r2SCAN+rVV10 gives the trigonal La₂O₂S(01-11)/orthorhombic Bi₂Al₄O₉(001) interface a work of separation of 0.42 J m⁻², a smallest cross-interface atomic separation of 2.72 Å and an interface dipole potential step ΔV of 0.21 eV.
r2SCAN predicts that the (011) facet of dimolybdenum phosphide (Mo₂P) (Pnma, orthorhombic) has a surface energy σ of 2.14 J m⁻².
r2SCAN+U gives ScAlCr₂O₆ (R3, rhombohedral) (temperature: 600 K) an a-axis lattice thermal conductivity of 9.0 W m-1 K-1, a LTC along the b-axis of 9.0 W m-1 K-1 and a κL,c of 9.2 W m-1 K-1.
r2SCAN predicts that RuAsP (Pmn2₁, orthorhombic) has a C44 of 161 GPa, a C55 of 169 GPa and a C66 of 88.9 GPa.
r2SCAN predicts that SrMnIn₃ (Pm-3m, cubic) (+2% uniaxial strain parallel to [001]) has a maximum site-projected spin moment of 3.252 μ_B, an energy relative to the unstrained structure of 3.993 meV atom⁻¹ and a uniaxial tensile stress (negative in compression) of 2.265 GPa.
r2SCAN predicts that Gd₂Ta₂O₇Cl₂ (C2/m, monoclinic) has a Vzz at the Gd nucleus of 3.27 ×10²¹ V/m², a quadrupole asymmetry parameter for gadolinium of 0.40, a magnitude of the Gd quadrupole coupling constant of 101 MHz, a max. NQR freq. (Gd) of 51.6 MHz, a Vzz at the Ta nucleus of 13.8 ×10²¹ V/m² and a quadrupole asymmetry parameter for tantalum of 0.01.
r2SCAN+rVV10 gives InGa2UCl8 (P2/m) a basal spacing of the crystal of 4.82 Å and a shortest distance between atoms in adjacent layers of 3.25 Å.
r2SCAN predicts that Cr₂OSe (P2₁/m, monoclinic) has a theoretical aV (lowest direct gap) of 3.70 eV, a log-log slope of magnetic moment versus volume of 0.26 and a bulk modulus of 82.4 GPa.
r2SCAN+U gives NaLi₃Ni₄F₁₂ (Im-3, cubic) a ΔE to next VB (same spin) of 0.00 eV.
r2SCAN+rVV10 with HSE06 band edges predicts that monoclinic InTaO₄(110)/cubic BN(110) has a valence band offset of the film with respect to the substrate of -1.94 eV and a conduction band offset of the film with respect to the substrate of -2.37 eV.
r2SCAN+rVV10 gives Ga₂AlAsTe₃ (Cc, monoclinic) a total magnetic moment per atom of 0.00 μ_B/atom.
HSE06 gives Cs₃Sb₂(NO₃)₃F₆ (C2/c, monoclinic) a theoretical direct gap Eg^dir of 4.70 eV, a theoretical Eg^SOC of 4.68 eV and a theoretical minimum direct band gap with spin-orbit coupling of 4.70 eV.
r2SCAN gives CoNi3 (Pmmn) a saturation magnetisation μ_0M_s of 1.14 T and a spin polarization at EF of -73 %. In experiments on CoNi3 (Fm-3m), the saturation moment per atom is 0.9 μB (extrapolated to 0 K and infinite field, magnetic induction).
r2SCAN gives CaMg₂SbN (P4/mmm, tetragonal) (temperature: 300 K) a lattice thermal conductivity κL of an individual 100 nm crystallite along the a axis of 4.7 W m-1 K-1, an intragrain lattice thermal conductivity along b for a grain size of 100 nm of 4.7 W m-1 K-1 and a grain-interior phonon thermal conductivity parallel to c at 100 nm grain size of 3.1 W m-1 K-1.
r2SCAN predicts that Pb₂YUO₈ (Cmmm, orthorhombic) has a density of states at the Fermi energy including spin-orbit interaction of 0.19 per eV per atom.
HSE06 gives magnesium germanium nitride (MgGeN₂) (Pmc2₁, orthorhombic) a theoretical direct gap Eg^dir of 3.42 eV and a theoretical Eg^SOC of 3.42 eV. Measurements on MgGeN2 (Pna21) find a band gap of 4.28 eV (film, optical transmittance).